Computed values

Cu3La4O4S4 [I-42m, No. 121] by DFT-r2SCAN → field gradient Vzz (La) 7.12 ×10²¹ V/m², field gradient's asymmetry (La) 0.20, quadrupole coupling size (La) 35.5 MHz, highest NQR line (La) 7.57 MHz, field gradient Vzz (S) -5.08 ×10²¹ V/m², field gradient's asymmetry (S) 0.58
CeLiOSb [P4/nmm, No. 129] by DFT-r2SCAN → sizes of spin moments (with spin-orbit coupling, Ce) 0.59 μB
Mo-Rh compound MoRh [P-6m2, No. 187] by DFT-PBEsol → elastic constant C13 183.0 GPa, elastic constant C33 544.7 GPa, elastic constant C44 142.9 GPa, Poisson's ratio (Hill average) 0.314, longitudinal speed of sound in a polycrystal 6.287 km/s, transverse speed of sound in a polycrystal 3.273 km/s
Ca-Pt-Sn compound Ca2PtSn3 [Fmmm, No. 69] by DFT-r2SCAN → volume 27.0 Å³/atom
Ta-Nb compound Ta6Nb [R-3, No. 148] by DFT-r2SCAN → quadrupole coupling size (Nb) 11.7 MHz, highest NQR line (Nb) 1.94 MHz
FeO [I-4m2] by DFT-r2SCAN → largest atomic moment 3.14 μB, magnetisation 0.00 T, lead of parallel spins over the best other order -50.6 meV per magnetic atom [observed: FeO (Fm-3m): ordered moment 4.03 μB (for Fe, for the composition Fe₀.₉₉O, at 8 K, by neutron diffraction, on a powder)]
Mn-Fe-Co compound MnFeCo2 [P4/mmm, No. 123] by DFT-r2SCAN → shear modulus 124 GPa, Young's modulus 310 GPa, Poisson ratio 0.25, density 8.27 g/cm³, hydrostatic bulk modulus 205 GPa, universal anisotropy index 0.30
Mg-Sc-Zn-Pt compound MgScZnPt [P4mm, No. 99] by DFT-PBEsol → resistivity times mean free path, ρλ (in the basal plane) 11.10 10⁻¹⁶ Ω m², resistivity times mean free path, ρλ (along c) 9.555 10⁻¹⁶ Ω m², Poisson's ratio (Hill average) 0.312
tetragonal RbCrF3 perovskite [I4/mcm] by r2SCAN+U → mean Bader basin volume (Rb) 23.4 Å³, mean Bader basin volume (Cr) 10.3 Å³, mean Bader basin volume (F) 14.3 Å³
TiAl(101) on Al-ended Ti2AlC(0001) (211 MAX structure) by r2SCAN+rVV10 → work of separation 3.05 J/m², work of adhesion (at most twice the metal's surface energy) 3.05 J/m², contact angle 61 degrees, spacing 2.35 Å
(0001)-oriented B6C surface [R-3m, No. 166], 3 B termination above C by DFT-r2SCAN → work function 5.45 eV
HfV6Sn4 [R-3m] by DFT-r2SCAN → nearest neighbours (V–V) 2.52 Å, nearest neighbours (V–Sn) 2.74 Å, nearest neighbours (Hf–Sn) 2.83 Å
Pd-Ni compound Pd4Ni [I4/mmm, No. 139], uniaxial strain ∥ [110]: -1% by DFT-PBEsol → magnetic moment 0.41 μB/atom
Pb3Zr2TiO9 [Cm] by DFT-r2SCAN (remark: signs depend on the cell's orientation) → Pockels coefficient (r11) -18.7 pm/V, Pockels coefficient (r51) 18.7 pm/V, Pockels coefficient (r42) 13.5 pm/V, Pockels coefficient (r23) 8.07 pm/V, Pockels coefficient (r33) 5.86 pm/V, Pockels coefficient (r53) 5.05 pm/V
GaInS2Se [Cmc2_1, No. 36] by HSE06+D3(BJ) (remark: without LO-TO splitting) → highest zone-center phonon 401 cm-1
PbTcCl6 [C2/m] by r2SCAN+rVV10 → nearest neighbours (Tc–Cl) 2.35 Å, nearest neighbours (Pb–Cl) 2.95 Å